First-principles data

1. chalcopyrite AgGaS2 [I-42d]: r²SCANh volume per atom 21.5 Å³/atom; vs lab value: volume 21.15 Å³/atom (diffraction)
2. Li<sub>5</sub>Cr<sub>2</sub>V<sub>5</sub>O<sub>12</sub> [No. 1]: r²SCAN+U volume per atom 8.9 Å³/atom
3. C<sub>4</sub>H<sub>12</sub>Cl<sub>4</sub>S<sub>2</sub>Zr [No. 9]: r²SCAN+rVV10 volume per atom 14.1 Å³/atom; vs lab value: volume 14.42 Å³/atom (120 K, diffraction)
4. CdInBiTe [No. 160]: SCAN+rVV10 volume per atom 35.9 Å³/atom
5. rock-salt USb: LDA volume per atom 27.6 Å³/atom; vs lab value: volume 29.85 Å³/atom (diffraction)
6. KRbAsOF5 [Imm2]: LDA volume per atom 15.1 Å³/atom
7. Ba<sub>2</sub>Ag<sub>4</sub>SnBi<sub>3</sub> [No. 115]: r²SCAN+rVV10 volume per atom 28.2 Å³/atom
8. Sr<sub>3</sub>Bi<sub>2</sub>S<sub>4</sub>Te<sub>2</sub> [No. 166]: r²SCAN+D3(BJ) volume per atom 29.4 Å³/atom
9. Cu<sub>2</sub>SbPS<sub>6</sub> [No. 8]: HSE volume per atom 24.2 Å³/atom
10. dolomite-type SrSn(BO<sub>3</sub>)<sub>2</sub> [No. 148]: r²SCANh volume per atom 11.8 Å³/atom; vs lab value: volume 11.82 Å³/atom (diffraction)
11. Cu<sub>7</sub>PS<sub>6</sub> [No. 198]: r²SCAN volume per atom 15.9 Å³/atom
12. ZrRuRhZn [Pmmm]: HISS volume per atom 15.0 Å³/atom